| Crystal | Space group | Case | expt. | Theory | Remark | Result |
|---|---|---|---|---|---|---|
| In6P2As3Sb | P2/m | neutral As vacancy (site 1 of 2), 24-atom cell | - | r2SCAN | - | density of electronic states g(E) within roughly 0.4 eV on either side of the Fermi level 0.354 states/eV per atom |
| BaPd2PSb | Fmmm | - | - | r2SCAN | - | density of electronic states g(E) within roughly 0.4 eV on either side of the Fermi level 0.406 states/eV per atom |
| MgCo₂BiO₆ | R3 | - | - | r2SCAN | - | density of electronic states g(E) within roughly 0.4 eV on either side of the Fermi level 0.255 states/eV per atom |
| ZrMoAl₆ | P4/mmm | neutral Mo vacancy, calculated in a cell of 32 atoms | - | vdW-DF-cx | - | density of electronic states g(E) within roughly 0.4 eV on either side of the Fermi level 0.319 states/eV per atom |
| UIrSi | Pnma | (001) plane strained biaxially by +0.5% | - | EV93 | - | density of electronic states g(E) within roughly 0.4 eV on either side of the Fermi level 1.487 states/eV per atom; DOS spin polarization near EF 49.64 %; max. atomic spin moment ms 1.409 μ_B |
| ZrTiPd | P4/nmm | W on the Zr site, site fraction 1/8 | - | TASK | - | density of electronic states g(E) within roughly 0.4 eV on either side of the Fermi level 0.691 states/eV per atom |
| Y6Ge2As3Se | P-1 | neutral B interstitial, 36-atom cell | - | SG4 | - | density of electronic states g(E) within roughly 0.4 eV on either side of the Fermi level 0.284 states/eV per atom |
| HfTi₂Zn₂Al₂ | C2/m | (001) plane strained biaxially by +2.25% | - | WC | - | density of electronic states g(E) within roughly 0.4 eV on either side of the Fermi level 0.776 states/eV per atom |
| HfTaNb | P3m1 | - | - | r2SCAN | - | density of electronic states g(E) within roughly 0.4 eV on either side of the Fermi level 1.204 states/eV per atom |
| delta-YH2 | Fm-3m | - | YH2 (Fm-3m): plasma energy = 4.45 eV (film, ellipsometry) | PBEsol | - | density of electronic states g(E) within roughly 0.4 eV on either side of the Fermi level 0.227 states/eV per atom; ħω_p (directional average) 4.640 eV; direction-averaged ρλ 14.80 10⁻¹⁶ Ω m² |
| TaNb₂Ni₂Al₇ | Cm | -1.5% uniaxial deformation along [010] | - | HSE06 | - | density of electronic states g(E) within roughly 0.4 eV on either side of the Fermi level 0.376 states/eV per atom |
| NbVC2 | P4/mmm | 1 + 1 superlattice | - | PBEsol | - | density of electronic states g(E) within roughly 0.4 eV on either side of the Fermi level 0.506 states/eV per atom; isotropic shear modulus μ (Hill approximation) 214.4 GPa; E_VRH 524.5 GPa; Poisson's ratio νH in the Hill approximation 0.223; polycrystalline P-wave velocity 9.297 km s⁻¹; shear sound speed (polycrystalline) 5.550 km s⁻¹ |
| Hf₂Pd₃Ag | P4mm | - | - | HSE06 | - | density of electronic states g(E) within roughly 0.4 eV on either side of the Fermi level 0.312 states/eV per atom |
| Ca4Au2Se | P21/m | - | - | r2SCAN | - | density of electronic states g(E) within roughly 0.4 eV on either side of the Fermi level 0.480 states/eV per atom |
| Mo₁₂PtGe₃ | Pmmm | - | - | OFR2 | - | density of electronic states g(E) within roughly 0.4 eV on either side of the Fermi level 0.533 states/eV per atom |
| Sn₆Si₅C | Cm | Co on the Si site (site 5 of 5), site fraction 1/15 | - | PBEsol | doubtful: this method may have relaxed the cell to another structure than the given one | density of electronic states g(E) within roughly 0.4 eV on either side of the Fermi level 0.200 states/eV per atom |